First-principles data

Formula & Space group & Case & Theory & Remark & Result & measured \\
\hline
F$_2$Mn & P4/nbm & - & HSE06+SOC & - & largest spin moment on one atom 4.667 μB; largest orbital moment on one atom, in size 0.000 μB & F2Mn (P42/mnm): ordered moment = 5.12 μB (for Mn, neutron powder diffraction) \\
F$_6$RhSb & Fm$\bar{3}$m & - & r2SCAN & - & field gradient Vzz (Rh) 0.00 ×10²¹ V/m²; field gradient Vzz (Sb) 0.00 ×10²¹ V/m²; field gradient Vzz (F) 18.9 ×10²¹ V/m²; field gradient's asymmetry (F) 0.00 & - \\
GaMgN & P4/nmm & T/K = 600 & r2SCAN & - & cubic forces at classical thermal displacements percent of harmonic 23; four phonon percent of heat carrying phonons scattering 18; tunnelling percent of conductivity 7 & - \\
Mn$_3$Se$_4$ & P6$_3$/m & FM & MS0 & - & density of states within about 0.4 eV of the Fermi level 0.409 states/eV per atom; spin polarisation near the Fermi level 97.41 %; largest spin moment on one atom 4.209 μB & - \\
ordered Mg$_{0.125}$Cd$_{0.875}$O & P3m1 & - & r2SCAN & - & spontaneous polarisation 63.3 μC/cm²; switching barrier upper bound 24.2 meV/atom; polar well depth upper bound -12.2 meV/atom; ideal switching field upper bound 9.6 MV/cm; non-polar reference's energy above the crystal -12.2 meV/atom & - \\
AuKO$_8$S$_2$ & C2/c & - & r2SCAN & - & elastic constant (C11) 68.0 GPa; elastic constant (C12) 7.3 GPa; elastic constant (C13) 16.7 GPa; elastic constant (C22) 31.4 GPa; elastic constant (C23) 8.5 GPa; elastic constant (C33) 89.5 GPa & - \\
CaMgYZn & P4mm & - & r2SCAN & doubtful & density of states within about 0.2 eV of the Fermi level 0.722 states/eV per atom & - \\
Ag$_6$Ba$_2$InMg & C2/m & - & r2SCAN & - & field gradient Vzz (Ba) -3.81 ×10²¹ V/m²; field gradient's asymmetry (Ba) 0.98; quadrupole coupling size (Ba) 21.8 MHz; highest NQR line (Ba) 12.5 MHz; field gradient Vzz (Mg) -2.09 ×10²¹ V/m²; field gradient's asymmetry (Mg) 0.26 & - \\